CaPd2Ge2 (I4/mmm): calculated and measured properties

Debye temperature. Calculations give 258.3 K with GGA-PBEsol, 264 K with r²SCAN and 255.5 K with PET-OMAD-S (machine-learned potential). In the lab it is 259 K (ThCr2Si2-type tetragonal, single crystal, calorimetric, low-temperature heat capacity).

Electron-phonon coupling. Calculations give 0.567 with GGA-PBEsol and 0.6 with r²SCAN. In the lab it is 0.51 (by McMillan's formula, inverted McMillan formula from Tc and the Debye temperature).

Lattice constant c. Calculations give 10.07 Å with GGA-PBEsol, 10.19 Å with GGA-PBE and 10.17 Å with r²SCAN. In the lab it is 9.967 Å (ThCr2Si2-type tetragonal, 300 K, powder XRD).

Lattice constant a. Calculations give 4.289 Å with r²SCAN, 4.351 Å with GGA-PBE and 4.254 Å with GGA-PBEsol. In the lab it is 4.322 Å (ThCr2Si2-type tetragonal, 300 K, powder XRD).

Superconducting temperature. Calculations give 2 K with r2SCAN, by Allen and Dynes formula, 1.7 K with r²SCAN and 1.9 K with r2SCAN, by McMillan's formula. Experiment gives 1.69 K (from the heat capacity, on a single crystal).

Heat capacity at 300 K. Calculations give 124.5 J/(K mol CaPd2Ge2) with GGA-PBEsol and 122.9 J/(K mol CaPd2Ge2) with PET-OMAD-S (machine-learned potential). In the lab it is 123 J/(mol K) (heat capacity, ThCr2Si2-type tetragonal, single crystal, 300 K, relaxation calorimetry).